Within GGA-PBEsol, the yttrium oxide Y$_{6}$O [No. 162] is found to have a lowest optical phonon at the zone centre (negative if imaginary) of 99.05 cm⁻¹, a resistivity from phonons at 300 K (in the basal plane) of 94.04 μΩ cm, a resistivity from phonons at 300 K (along c) of 46.44 μΩ cm, an electron-phonon coupling constant λ of 0.598 and an electrons' mean free path at 300 K of 2.011 nm.
Within r²SCAN, cubic ZrO$_{2}$ [No. 225] is found to have a lowest optical phonon at the zone centre (negative if imaginary) of 243.2 cm⁻¹.
monoclinic AgCuGa₂Te₃S [Cm] (+1.5% (001) biaxial strain) was studied in PET-MAD-S 1.6+D3(BJ) (machine-learned potential), where its lowest optical phonon at the zone centre (negative if imaginary) equals 49.28 cm⁻¹.
the Au-In-Sn compound Au$_{2}$In$_{3}$Sn [No. 115] was studied in PET-OMat-S (machine-learned potential), where its lowest optical phonon at the zone centre (negative if imaginary) equals 46.61 cm⁻¹.
the potassium cadmium telluride K$_{2}$CdTe$_{2}$ [No. 72] was studied in r²SCAN, where its lowest optical phonon at the zone centre (negative if imaginary) equals 45.64 cm⁻¹, its mean electronic relative permittivity equals 4.489 and its long-wavelength refractive index (mean over directions) equals 2.119.
the strontium tin sulfide SrSnS$_{3}$ [No. 167] (same cell size and shape as BaSnS$_{3}$) was studied in SevenNet-0 (machine-learned potential), where its lowest optical phonon at the zone centre (negative if imaginary) equals -81.00 cm⁻¹.
the lithium lutetium scandium selenide Li$_{3}$Lu$_{2}$ScSe$_{6}$ [No. 162] was studied in GGA-PBEsol, where its lowest optical phonon at the zone centre (negative if imaginary) equals 73.04 cm⁻¹, its mean electronic relative permittivity equals 8.014, its long-wavelength refractive index (mean over directions) equals 2.831 and its birefringence (extraordinary less ordinary index) equals -0.359.
NiAgCu3 [Imm2] (-1.5% biaxial strain in the (001) plane) was studied in EAM (force field), where its lowest optical phonon at the zone centre (negative if imaginary) equals 85.68 cm⁻¹.
Within SevenNet-l3i5 (machine-learned potential), the Hf-V-Rh compound Hf$_{2}$V$_{3}$Rh [No. 166] is found to have a lowest optical phonon at the zone centre (negative if imaginary) of 49.20 cm⁻¹.
the sodium silver copper selenide Na$_{2}$AgCuSe$_{2}$ [No. 187] was studied in PET-OMat-S (machine-learned potential), where its lowest optical phonon at the zone centre (negative if imaginary) equals -33.30 cm⁻¹.
Within MACE-MPA-0 (machine-learned potential), LiNbO3-type TiMgO$_{3}$ [No. 161] is found to have a lowest optical phonon at the zone centre (negative if imaginary) of 227.4 cm⁻¹.
the Ti-Au compound Ti$_{3}$Au [No. 123] was studied in r²SCAN, where its lowest optical phonon at the zone centre (negative if imaginary) equals 101.7 cm⁻¹.
Within PET-MAD-S 1.6 (machine-learned potential), InScTeS$_{5}$ [No. 1] is found to have a lowest optical phonon at the zone centre (negative if imaginary) of 49.84 cm⁻¹.
LiBa2RuO6 [Fm-3m] was studied in MACE-MPA-0 (machine-learned potential), where its lowest optical phonon at the zone centre (negative if imaginary) equals 107.2 cm⁻¹.
wurtzite GaP [No. 186] was studied in r²SCAN+D3(BJ)-ATM, where its lowest optical phonon at the zone centre (negative if imaginary) equals 80.94 cm⁻¹, its mean electronic relative permittivity equals 9.150 and its long-wavelength refractive index (mean over directions) equals 3.025. As measured, GaP (F-43m) has a refractive index of 3.02. As measured, GaP (zincblende, F-43m) has an electronic permittivity of 9.04.
the calcium bismuth zirconium oxide CaBi$_{2}$ZrO$_{6}$ [No. 146] (under 6 GPa) was studied in r²SCAN, where its lowest optical phonon at the zone centre (negative if imaginary) equals 83.17 cm⁻¹, its mean electronic relative permittivity equals 5.362, its long-wavelength refractive index (mean over directions) equals 2.316 and its birefringence (extraordinary less ordinary index) equals -0.079.
Within GGA-PBEsol, the Hf-Nb-Mo compound Hf$_{2}$NbMo$_{3}$ [No. 166] is found to have a lowest optical phonon at the zone centre (negative if imaginary) of 136.1 cm⁻¹, a resistivity from phonons at 300 K (in the basal plane) of 13.30 μΩ cm, a resistivity from phonons at 300 K (along c) of 15.70 μΩ cm, an electron-phonon coupling constant λ of 0.293 and an electrons' mean free path at 300 K of 9.448 nm.
Within rVV10, H$_{3}$S$_{2}$ [No. 1] is found to have a lowest optical phonon at the zone centre (negative if imaginary) of 48.24 cm⁻¹.
Within PET-OMAD-S (machine-learned potential), ordered NbW$_{0.5}$Mo$_{1.5}$ [No. 35] is found to have a lowest optical phonon at the zone centre (negative if imaginary) of 60.57 cm⁻¹.
C$_{3}$Si$_{7}$ [No. 44] was studied in r²SCAN, where its lowest optical phonon at the zone centre (negative if imaginary) equals -574.2 cm⁻¹.
Within MACE-MPA-0 (machine-learned potential), the Pd-In compound Pd$_{3}$In [No. 221] (+1.5% biaxial strain in (111), no Poisson relaxation) is found to have a lowest optical phonon at the zone centre (negative if imaginary) of 92.17 cm⁻¹.
wurtzite SiC (uniaxial [11$\bar{2}$0] strain of +1%) was studied in GGA-PBEsol, where its lowest optical phonon at the zone centre (negative if imaginary) equals 252.7 cm⁻¹, its mean lattice thermal conductivity at 300 K equals 464.6 W/(m K), its lattice thermal conductivity across the c axis at 300 K equals 488.8 W/(m K), its lattice thermal conductivity along the c axis at 300 K equals 416.3 W/(m K) and its mean lattice thermal conductivity at 300 K with a single isotope of each element equals 523.2 W/(m K). Experiment gives SiC (4H, P63mc) a thermal conductivity of 4.9 W/(cm K) (very high purity, lightly n-type). Experiment gives unstrained SiC (6H, P63mc) a thermal conductivity of 4.9 W/(cm K) (in the basal plane, 298 K) and a thermal conductivity of 273 W/(m K) (single crystal, along c, 300 K, semi-insulating).
the Mg-Y-Zn-Ga compound MgYZnGa [No. 216] (same cell size and shape as MgYAuGa) was studied in HSE, where its lowest optical phonon at the zone centre (negative if imaginary) equals 121.5 cm⁻¹.
Within GGA-PBEsol, Ti$_{6}$Zr$_{3}$CN$_{2}$ [No. 12] (biaxial ε$_{∥}$ = +0.8%, (001) plane) is found to have a lowest optical phonon at the zone centre (negative if imaginary) of 116.6 cm⁻¹.
Within r²SCAN, Ge2BiInSe5 [Cm] is found to have a lowest optical phonon at the zone centre (negative if imaginary) of -70.94 cm⁻¹.
In2AlGaPAs3 [Cm] was studied in GGA-PBEsol, where its lowest optical phonon at the zone centre (negative if imaginary) equals 64.57 cm⁻¹.
the La-Cu-Ga compound LaCuGa [No. 194] was studied in PET-OMAD-S (machine-learned potential), where its lowest optical phonon at the zone centre (negative if imaginary) equals -45.99 cm⁻¹.
Within GGA-PBEsol, the cesium indium selenide CsInSe [No. 12] is found to have a lowest optical phonon at the zone centre (negative if imaginary) of 33.67 cm⁻¹.
Within GGA-PBEsol, ordered In$_{0.5}$Ga$_{0.25}$Al$_{0.25}$P [No. 156] is found to have a lowest optical phonon at the zone centre (negative if imaginary) of 44.56 cm⁻¹.
Within GGA-PBEsol, Hg$_{3}$SeTe$_{2}$ [No. 156] (remark: metallic, and in good metals electrons carry most of the heat; the lattice part leaves out scattering by electrons, so may be too high) is found to have a lowest optical phonon at the zone centre (negative if imaginary) of 18.45 cm⁻¹, a mean lattice thermal conductivity at 300 K of 1.330 W/(m K), a lattice thermal conductivity across the c axis at 300 K of 1.300 W/(m K), a lattice thermal conductivity along the c axis at 300 K of 1.389 W/(m K) and a mean lattice thermal conductivity at 300 K with a single isotope of each element of 1.332 W/(m K).
Within r²SCAN, GaZn$_{2}$PN$_{4}$ [No. 82] (biaxial ε$_{∥}$ = +3%, (001) plane) is found to have a lowest optical phonon at the zone centre (negative if imaginary) of 170.6 cm⁻¹.
Li3NbO4 [I4/mmm] was studied in optB88-vdW, where its lowest optical phonon at the zone centre (negative if imaginary) equals -126.8 cm⁻¹.